Calculated properties

| Formula | Space group | Method | Remark | Result | experimental value |
|---|---|---|---|---|---|
| tetragonal PdGe2O6 | P42/mnm | HSE06 | - | calculated direct band gap 2.82 eV; calculated band gap in the presence of spin-orbit coupling 2.82 eV; ρ 6.66 g/cc; ΔE vs. competing phases 41 meV atom⁻¹ | - |
| monoclinic BaPO3F | P21/c | HSE06 | - | calculated direct band gap 7.32 eV; calculated band gap in the presence of spin-orbit coupling 7.32 eV | - |
| tetragonal KTl2PaF8 | I-4m2 | HSE06 | - | calculated direct band gap 4.60 eV; calculated band gap in the presence of spin-orbit coupling 4.34 eV; calculated lowest direct bandgap including spin-orbit interaction 4.39 eV | - |
| Ag3In2(AsO4)3 | C2/c | HSE06 | - | calculated direct band gap 1.93 eV; calculated band gap in the presence of spin-orbit coupling 1.85 eV | - |
| tetragonal PmYNb2O8 | I-4 | HSE06 | 4f levels left out | calculated direct band gap 5.63 eV | - |
| monoclinic C10H15NO2S | P21 | HSE06 | - | calculated direct band gap 4.29 eV; calculated band gap in the presence of spin-orbit coupling 4.29 eV | - |
| BeCN2 | Pmma | HSE06 | - | calculated direct band gap 4.10 eV | - |
| trigonal BaNpVO6 | P312 | HSE06 | - | calculated direct band gap 2.59 eV | - |
| tetragonal HgIn2Se4 | I-4 | revTPSS | - | calculated direct band gap 0.76 eV | band gap = 1.58 eV (experimental column of Table 2) |
| cubic InO(OH) | P213 | r2SCAN | - | calculated direct band gap 2.42 eV | InO(OH) (Pmn21): optical gap = 3.7 eV (at an unstated temperature, by diffuse reflectance, on a powder) |
| orthorhombic ErAsTe | Pnma | HSE06 | 4f levels left out | calculated direct band gap 0.69 eV | - |
| monoclinic Ca2Si5N8 | Cc | HSE06 | - | calculated direct band gap 4.89 eV; ρ 3.07 g/cc; ΔE vs. competing phases -44 meV atom⁻¹ | - |
| orthorhombic Be2CoTe3 | Imm2 | HSE06 | - | calculated direct band gap 2.28 eV | - |
| monoclinic C6H3KN2O4 | Cc | HSE06 | - | calculated direct band gap 3.95 eV; calculated band gap in the presence of spin-orbit coupling 3.87 eV | - |
| cubic RaI2 | Fm-3m | r2SCAN | - | calculated direct band gap 4.24 eV | - |
| trigonal LiSr4BiTe3 | P-3m1 | HSE06 | - | calculated direct band gap 2.10 eV; calculated band gap in the presence of spin-orbit coupling 0.66 eV | - |
| triclinic CaVF6 | P-1 | r2SCAN+U | - | calculated direct band gap 1.45 eV | - |
| trigonal Rb3Nb3O6(BO3)2 | P31m | HSE06 | - | calculated direct band gap 4.11 eV; calculated band gap in the presence of spin-orbit coupling 4.05 eV | - |
| triclinic C24H16Cu4N30 | P-1 | HSE06 | - | calculated direct band gap 2.05 eV | - |
| rhombohedral NaTbSe2 | R-3m | HSE06 | 4f levels left out | calculated direct band gap 3.60 eV | - |
| Ba2YInO5 | Cmc21 | r2SCAN | - | calculated direct band gap 3.08 eV | - |
| monoclinic Bi2(SeO3)3 | P21/c | HSE06 | - | calculated direct band gap 4.80 eV | - |
| trigonal KNiInF6 | P-31c | HSE06 | - | calculated direct band gap 5.77 eV | - |
| tetragonal MgSnGeBr6 | P42nm | r2SCAN+rVV10 | - | calculated direct band gap 2.62 eV; calculated band gap in the presence of spin-orbit coupling 2.34 eV | - |
| cubic HgGa2O4 | Fd-3m | HSEsol | - | calculated direct band gap 2.27 eV; calculated band gap in the presence of spin-orbit coupling 2.16 eV; ρ 8.42 g/cc; ΔE vs. competing phases 29 meV atom⁻¹ | - |
| tetragonal NaAlS2 | I-42d | HSE06+D3 | - | calculated direct band gap 4.90 eV; ρ 2.22 g/cc; ΔE vs. competing phases 37 meV atom⁻¹ | - |
| tetragonal RbBa2PtO4 | I4/mmm | HSE06 | - | calculated direct band gap 1.63 eV | - |
| rhombohedral PtSeS | R-3m | HSE06 | - | calculated direct band gap 1.53 eV; calculated band gap in the presence of spin-orbit coupling 1.16 eV; calculated lowest direct bandgap including spin-orbit interaction 1.55 eV | - |
| InPO4 | I-4 | HSE06 | - | calculated direct band gap 5.69 eV; calculated band gap in the presence of spin-orbit coupling 5.30 eV | InPO4 (orthorhombic, Cmcm): band gap = 4.5 eV |
| tetragonal Cs2SrH2F2 | I4/mmm | HSE06 | - | calculated direct band gap 4.80 eV; calculated band gap in the presence of spin-orbit coupling 4.65 eV | - |
| perovskite NaOsO3 | - | r2SCAN0 | - | calculated direct band gap 2.96 eV | band gap = 0.1 eV (extrapolated to 0 K, by optical conductivity) |
| orthorhombic NiCO3 | Pnma | HSE06 | - | calculated direct band gap 5.09 eV | - |